Simulation summary

Measurements on GaTe (C2/m) find a heat capacity of 11.816 cal/(mol K) (298 K). r2SCAN+rVV10 gives monoclinic GaTe [C2/m] a heat capacity at 50 K and constant volume of 20.8 J/(mol K), a heat capacity at 100 K and constant volume of 36.0 J/(mol K), a heat capacity at 200 K and constant volume of 45.4 J/(mol K), a heat capacity at 298 K and constant volume of 47.8 J/(mol K), a heat capacity at 600 K and constant volume of 49.4 J/(mol K) and a heat capacity at 1000 K and constant volume of 49.6 J/(mol K). DFT-r2SCAN predicts that MgRh6Bi4 [P-6m2] has a ΔE_hull of 191 meV/atom, a cohesive energy (E_coh) of 4.01 eV atom⁻¹, an electronic density of states at the Fermi level N(E_F) of 0.56 per eV per atom, a bare Sommerfeld coefficient of 14.6 mJ/(mol K²), a volumetric mass density of 11.56 g/cc and a ΔE_f with SOC of 0.004 eV atom⁻¹. DFT-r2SCAN gives Y3S2 [R-3m, #166] a ΔE_hull of 0.0 meV/atom, a cohesive energy (E_coh) of 5.48 eV atom⁻¹, an electronic density of states at the Fermi level N(E_F) of 0.35 per eV per atom, a bare Sommerfeld coefficient of 4.10 mJ/(mol K²) and a volumetric mass density of 4.55 g/cc. PBEsol+DMFT gives ZnCoB [P4/nmm, #129] a Sommerfeld coefficient of 1.674 mJ/(mol K²). In the lab, RuO2 (P42/mnm) shows a Sommerfeld coefficient of 5.13 mJ/(mol K²) (from 1.1 to 10 K, from the heat capacity, on a single crystal). PBEsol+DMFT gives rutile-type RuO2 (remark: doubtful: the result may have an error that comes from the set-up or the analysis) a Sommerfeld coefficient of 13.323 mJ/(mol K²). DFT-r2SCAN predicts that SrMg2In4Al [R-3m, #166] has a ΔE_hull of 129 meV/atom, a cohesive energy (E_coh) of 2.48 eV atom⁻¹, an electronic density of states at the Fermi level N(E_F) of 0.40 per eV per atom, a bare Sommerfeld coefficient of 7.52 mJ/(mol K²) and a volumetric mass density of 5.00 g/cc. r2SCAN+rVV10 predicts that Na3PuHf2Te6 [C2/m, #12] has a ΔE_hull of 27 meV/atom, a cohesive energy (E_coh) of 4.07 eV atom⁻¹, an electronic density of states at the Fermi level N(E_F) of 0.33 per eV per atom, a bare Sommerfeld coefficient of 9.2 mJ/(mol K²), a volumetric mass density of 6.83 g/cc and a ΔE_f with SOC of -1.089 eV atom⁻¹. PET-MAD, harmonic, on a structure that the potential relaxed and DFT didn't gives ZrC2N4 [Pbcn, #60] an edge ratio ν_high/ν_low of the lowest-lying vibrational band gap predicted by an ML potential (1 for a gapless spectrum) of 1.05, a MLIP zero-point energy E_ZPE of 126.6 meV/atom and a vibrational entropy at 298 K from a machine-learning potential of 80.5 J/(mol K). DFT-r2SCAN predicts that Nb2PtSn [P4/mmm, #123] has a ΔE_hull of 72 meV/atom, a cohesive energy (E_coh) of 5.87 eV atom⁻¹, an electronic density of states at the Fermi level N(E_F) of 0.67 per eV per atom, a bare Sommerfeld coefficient of 6.32 mJ/(mol K²), a volumetric mass density of 11.69 g/cc and a ΔE_f with SOC of -0.407 eV atom⁻¹. DFT-r2SCAN predicts that Ba3Ca12Mg [P4/mmm] has a ΔE_hull of 43 meV/atom, a cohesive energy (E_coh) of 2.02 eV atom⁻¹, an electronic density of states at the Fermi level N(E_F) of 1.11 per eV per atom, a bare Sommerfeld coefficient of 41.8 mJ/(mol K²) and a volumetric mass density of 2.10 g/cc. r2SCAN+rVV10 predicts that MgHg2Se2S [Cmc21] has a heat capacity at 50 K and constant volume of 62.4 J/(mol K), a heat capacity at 100 K and constant volume of 101.4 J/(mol K), a heat capacity at 200 K and constant volume of 132.0 J/(mol K), a heat capacity at 298 K and constant volume of 141.0 J/(mol K), a heat capacity at 600 K and constant volume of 147.6 J/(mol K) and a heat capacity at 1000 K and constant volume of 148.8 J/(mol K). r2SCAN+rVV10 gives Ba5PuS6 [C2/m] a ΔE_hull of 55 meV/atom, a cohesive energy (E_coh) of 5.12 eV atom⁻¹, an electronic density of states at the Fermi level N(E_F) of 0.47 per eV per atom, a bare Sommerfeld coefficient of 13.3 mJ/(mol K²), a volumetric mass density of 5.06 g/cc and a ΔE_f with SOC of -2.336 eV atom⁻¹. DFT-r2SCAN predicts that CaPt2GeSi [P4/nmm] has a ΔE_hull of 0.0 meV/atom, a cohesive energy (E_coh) of 5.33 eV atom⁻¹, an electronic density of states at the Fermi level N(E_F) of 0.42 per eV per atom, a bare Sommerfeld coefficient of 4.95 mJ/(mol K²), a volumetric mass density of 9.77 g/cc and a ΔE_f with SOC of -0.914 eV atom⁻¹. r2SCAN+rVV10 predicts that K3Cu2PuCl9 [C2/m, #12] has a ΔE_hull of 58 meV/atom, a cohesive energy (E_coh) of 3.58 eV atom⁻¹, an electronic density of states at the Fermi level N(E_F) of 0.23 per eV per atom, a bare Sommerfeld coefficient of 8.2 mJ/(mol K²), a volumetric mass density of 3.48 g/cc and a ΔE_f with SOC of -1.811 eV atom⁻¹. DFT-r2SCAN predicts that PrBS3 [Pna21] has a S_vib(50 K) of 13.5 J/(mol K), a S_vib(100 K) of 42.5 J/(mol K), a S_vib(200 K) of 94.0 J/(mol K), a S_vib(298 K) of 132.0 J/(mol K), a S_vib(600 K) of 209.5 J/(mol K) and a S_vib(1000 K) of 270.5 J/(mol K). PBEsol+DMFT predicts that V8Pd [I4/mmm, #139] has a Sommerfeld coefficient of 27.684 mJ/(mol K²). DFT-r2SCAN predicts that AgAl3As2Te2 [P-4m2, #115] has a wavenumber of the lowest-lying optical phonon at the Brillouin zone centre (negative if imaginary) of 33.93 cm^-1, a mean coefficient of linear thermal expansion at T = 300 K of 5.880 ppm/K, an overall Grueneisen parameter (T = 300 K) of 0.741, an isobaric heat capacity at 300 K of 183.52 J/(mol K) and a third-law entropy at 298.15 K of 272.96 J/(mol K). PBEsol+DMFT at 600 K with a fixed double counting predicts that Ni3BeSi4 [R-3m, #166] (double counting: fixed, bands: pbesol, kelvin: 600) has a magnetic-ion character at the poorer band edge in DMFT, set to 0 if gapless or if a wide band determines the gap of 0.00 % and an electronic heat capacity coefficient by DMFT of 4.0 mJ/(mol K²). r2SCAN+U+rVV10 predicts that Na3Mn2Cl8 [C2/m, #12] has a ΔE_hull of 56 meV/atom, an electronic density of states at the Fermi level N(E_F) of 0.53 per eV per atom, a bare Sommerfeld coefficient of 16.2 mJ/(mol K²) and a volumetric mass density of 2.56 g/cc. Experimentally, ZrGeO4 (I41/a) has a highest zone-centre phonon of 802 cm⁻¹ (powder, Raman spectroscopy). harmonic phonons in HSE06 (as a correction to r2SCAN's) gives scheelite ZrGeO4 a phonon entropy at 298 K calculated with the HSE06 hybrid functional of 93.6 J/(mol K), a heat capacity at 298 K in the harmonic approximation (HSE06) of 105.6 J/(mol K), a high-to-low edge ratio of the lowest-lying vibrational band gap with the HSE06 hybrid functional (1 for a gapless spectrum) of 1.02, a highest Γ-point phonon frequency without LO-TO splitting (HSE06) of 807 cm^-1, a HSE06 imaginary soft-mode frequency (most negative value, 0 if none) of 0 cm^-1 and a wavenumber of the lowest-lying q = 0 optical phonon at the HSE06 level (negative for an unstable mode) of 171 cm^-1. PBEsol+DMFT gives PtMo2Te3Se3 [R3, #146] a Sommerfeld coefficient of 29.736 mJ/(mol K²). As measured, CoSi (P213) has a Sommerfeld coefficient of 1.3 mJ/(mol K²). r2SCAN+DMFT at 600 K with a fixed double counting, paramagnetic predicts that FeSi-type CoSi (double counting: fixed, bands: r2scan, kelvin: 600) has a calculated paramagnetic-phase band gap from dynamical mean-field theory of 0.0 eV, a ratio of the DMFT effective mass to the band mass of 1.27, a Sommerfeld coefficient γ per formula unit from DMFT of 0.9 mJ/(mol K²) and a largest PM-state long-lived site magnetic moment along one axis calculated with DMFT of 0.06 μ_B. DFT-r2SCAN gives PtAu6Zn [I4/mmm, #139] a ΔE_hull of 66 meV/atom, a cohesive energy (E_coh) of 3.55 eV atom⁻¹, an electronic density of states at the Fermi level N(E_F) of 0.32 per eV per atom, a bare Sommerfeld coefficient of 6.00 mJ/(mol K²), a volumetric mass density of 17.8 g/cc and a ΔE_f with SOC of -0.091 eV atom⁻¹. PBEsol+DMFT gives ZrNbGa [P4/nmm, #129] a Sommerfeld coefficient of 6.042 mJ/(mol K²).